Pb3Cu3(PO4)4 (C2/c); r²SCAN; effective mass of electrons along the crystallographic b axis 23 m₀; me* at 7° from c 27 m₀
tetragonal Ir2LaB2C (I4/mmm), (110) surface plane, outermost layer half a plane of Ir, subsurface LaB2C; r²SCAN; Δz of surface Ir (positive away from the slab center) -0.18 Å
Ca2PdAu (P4/mmm); r²SCAN; bulk modulus K 57 GPa
orthorhombic ZnCaSrAsP (Cmc2_1), conduction-band electrons; HSE06 with spin–orbit coupling; S (300 K, doping 1e+18 cm⁻³) -393 μV/K; S (300 K, doping 1e+19 cm⁻³) -204 μV/K; S (300 K, doping 1e+20 cm⁻³) -66 μV/K
L12 ScRh3(110)/bixbyite Dy2O3(110); r²SCAN+rVV10 (remark: this method failed a lab check: work of separation); work of interfacial separation 2.39 J/m^2
α-diplatinum silicide; r²SCAN; unit-cell edge length a 3.942 Å; unit cell dimension c 5.964 Å; density ρ 14.99 g cm⁻³; mean nearest-neighbor separation 2.472 Å; minimum first-shell coordination distance d_min of Si 2.472 Å; distance from silicon to the furthest atom in its first coordination sphere 2.472 Å [experimental value: a = 3.93, c = 5.92 Å (ZrH2 type), density 16.268 g/cm³ (X-ray)]
LaYV2O8 (I-4m2); LC-ωPBE (remark: doubtful: it includes the strain energy of another functional's geometry); formation energy referenced to the I41/amd phases of YVO4 and LaVO4 18.29 meV/atom
cubic AlPtNiHf (F-43m); r²SCAN; N(EF) including spin-orbit coupling 0.58 per eV per atom; cohesion energy calculated with SO coupling 5.69 eV/atom
TaNiIrAl (I-4m2); r²SCAN with spin–orbit coupling; spin-only magnetisation 0.21 T
tetragonal Al5Co4Mn (P4/mmm); OFR2; total magnetic moment per atom 0.17 μB/atom
amorphous Hf18.8Ba10.3Ti7.7O63.2; r²SCAN+rVV10 (remark: a learned potential made the glass; this method failed its lab check; its conductivities tend to be low); 600 K thermal conductivity by the Allen-Feldman (AF) method 0.719 W/m·K
Y6Mg23Te (Fm-3m); r²SCAN; reflectance dip wavelength 740 nm; R at the reflectance dip 64 %
N3Br (Cmc21), at 4 GPa; r²SCAN+D3(BJ); computed band-gap energy 1.70 eV
rhombohedral AlSc2La2N5 (R3m); PET-OMat-S (machine-learned potential); lowest q = 0 optical phonon frequency ν_opt (minus sign if imaginary) -68.06 cm-1
NdUH2Br4 (P-6m2); r²SCAN+rVV10; volume per atom 24.0 Å³/atom
amorphous Al20.4Zr14.2Ta1.8O63.6; r²SCAN+rVV10 (remark: a learned potential made the glass); density ρ 4.61 g cm⁻³
triclinic bismuth orthoniobate (P-1); GGA-PBEsol; volume per atom 13.5 Å³/atom [experimental value: volume 13.55 Å³/atom (diffraction)]
tetragonal AgPt6Mn (P4/mmm); r²SCAN; electric field gradient (EFG) Vzz at manganese nuclei -0.65 ×10²¹ V/m²; η of the EFG at Mn 0.00; magnitude of e²qQ/h at the Mn site 5.18 MHz; highest NQR transition frequency for Mn 1.55 MHz; electric field gradient (EFG) Vzz at silver nuclei 1.11 ×10²¹ V/m²; η of the EFG at Ag 0.00
tetragonal Ga2Ir4MgSc (P4/mmm); r²SCAN (remark: metallic, and in good metals electrons carry most of the heat); bulk/shear modulus ratio 1.98; compressional wave velocity 5.02 km s⁻¹; transverse wave speed cT 2.76 km s⁻¹; Debye sound velocity vD 3.07 km s⁻¹; Debye temperature 375 K; glass limit of κ_lat 0.99 W/m·K
monoclinic Y2MoO6(100)/orthorhombic AlGaN2(100) [wurtzite (11-20)]; r²SCAN+rVV10 with HSE06 band edges; valence-band offset (Y2MoO6 minus AlGaN2) -0.54 eV; conduction-band offset (Y2MoO6 minus AlGaN2) -1.60 eV
orthorhombic FeBiY2O7 (Imma); r²SCAN+U; bulk modulus K 172 GPa
ScVO4 (Cmcm), N on O's site, site 8g at 0.24 0.98 0.25, in the growth that favours it most; r²SCAN with HSE06 band edges; E_form at the VBM (q = +1) 2.59 eV; E_form at the VBM (q = 0) 3.80 eV; E_form at the VBM (q = -1) 5.99 eV
rhombohedral BiKCl6 (R-3m); GGA-PBEsol; electron effective mass 0.44 m₀
cubic aluminum orthoniobate (F-43m); SevenNet-0 (machine-learned potential); volume per atom 24.5 Å³/atom
tetragonal FeMn2GeN (P4/mmm); r²SCAN; logarithmic volume derivative of the magnetic moment 0.89; bulk modulus −V(∂P/∂V) 114 GPa
tetragonal InCo2Np2 (P4/mbm), recoil-free γ-ray resonance absorption by neptunium-237; r²SCAN; neptunium isomer shift referenced to NpAl2 -15 mm/s
monoclinic ZnRh2La2 (C2/c); r²SCAN; ωp 2.60 eV; root-mean-square Fermi velocity 3.29 ×10⁵ m/s; product of electrical resistivity ρ and carrier mean free path λ 25.2 ×10⁻¹⁶ Ω m²; minimum plasma frequency 2.48 eV; ħω_p (max) 2.70 eV; ρλ product along the best axis 24.1 ×10⁻¹⁶ Ω m²
hexagonal Fe3Mn (P6_3/mmc); r²SCAN; maximum ρλ over the transport axes 18.0 ×10⁻¹⁶ Ω m²; spin polarisation of the current 2 %
Bi4Si3O12 (I-43d); r²SCAN; electric field gradient (EFG) Vzz at bismuth nuclei -41.3 ×10²¹ V/m²; η of the EFG at Bi 0.00; magnitude of e²qQ/h at the Bi site 421 MHz; highest NQR transition frequency for Bi 70.2 MHz; electric field gradient (EFG) Vzz at silicon nuclei 0.36 ×10²¹ V/m²; η of the EFG at Si 0.00
orthorhombic Bi3LuO4Cl4 (Amm2); r²SCAN+rVV10; volume per atom 18.2 Å³/atom
Si2CP4 (Aea2), +1.8% shear strain between [010] and [100]; sX-LDA; computed Eg (direct) 0.930 eV
rhombohedral ordered HgS0.25Se0.75 (R3m); Stillinger-Weber (force field); lowest q = 0 optical phonon frequency ν_opt (minus sign if imaginary) 32.07 cm-1